First-principles data

crystal  space group  case  theory  remark  result  experiment
tetragonal CuNi3  I4/mmm, No. 139  -  r²SCAN  -  unscreened free-carrier plasma energy ħω_p 5.57 eV; smallest principal Drude plasma energy ħω_p 5.36 eV; plasmonic figure of merit −ε′/ε″ at 633 nm 0.76; solar absorptance αs (opaque) 27 %; visible light transmittance of a 10 nm film 25 %; average interband contribution to Im(ε) in the 800–2500 nm range 43  -
rhombohedral BiTlS2  R-3m, No. 166  -  r2SCAN+rVV10  -  volume 27 Å^3/atom  volume 26.59 Å³/atom (295 K, diffraction)
Mg3Rh2In  Cmmm  -  r²SCAN  -  average atomic basin volume of magnesium from Bader analysis 6.1 Å³; average atomic basin volume of rhodium from Bader analysis 29.2 Å³; average atomic basin volume of indium from Bader analysis 25.0 Å³  -
rhombohedral Cr3N2  R-3m, No. 166  -  HSE06  -  ΔEf 0.2 eV per atom  -
triclinic FeSeCl7  P1, No. 1  -  r2SCAN+U+rVV10  -  hole mass 7° off the a-axis 4.3 m0; effective mass of holes in a direction inclined at 10° to [01−1] 13 m0; effective mass of holes in a direction inclined at 22° to [011] 20 m0  -
hexagonal Au4PdLa  P-6m2, No. 187  -  r²SCAN  -  electrical resistivity along the a axis at 300 K 56 μΩ cm; ρc(300 K) 19 μΩ cm  -
CuAl3As2Te2  P-4m2  -  HSE06  -  min. optical phonon freq. at Γ (imag. as negative) 52.74 1/cm  -
FeAlCrO4  Imma  -  HSE06  -  theoretical min. direct gap 2.99 eV  -
rhombohedral Ag5H4F  R-3m, No. 166  -  HSE06  -  theoretical Eg 0.6 eV  -
orthorhombic Y2BaO4  Pnma, No. 62  Zr incorporated on the Y sublattice (Zr(Y)), site 4c at 0.08 0.25 0.89  HSE06  further charges may be stable  (0/1+) defect level above the top of the valence band 4.82 eV; (0/1+) defect level below the bottom of the conduction band 0.03 eV  -
monoclinic PdNi3Se8  C2/m, No. 12  -  r2SCAN+rVV10  -  energy of exfoliation 23.3 meV Å⁻²; exfoliation energy per atom 85 meV atom⁻¹; exfoliation energy for a more favorable stacking order 29.4 meV Å⁻²; IE (monolayer) 5.30 eV  -
orthorhombic K2MoO6P  Fmm2, No. 42  -  r2SCAN+U  -  energy above the ground-state hull 39 meV atom⁻¹; mass per unit volume 3.51 g/cc  -
monoclinic Au2IrCa8  Cm, No. 8  -  r²SCAN  -  DOS at EF 0.51 per eV per atom  -
CaLu2  Fd-3m  -  r²SCAN  -  magnetic moment on the calcium atom 0.06 μ_B; magnetic moment on the lutetium atom 0.15 μ_B  -
LaPd2Pt3  P6/mmm  -  r²SCAN  -  Pt 5d orbital occupancy per atom 9.0; mean energy of the filled platinum 5d states measured from the Fermi level -3.26 eV  -
cubic Pd4Li3Sb  Im-3m, No. 229  -  r2SCAN+rVV10  -  volume 14 Å^3/atom  -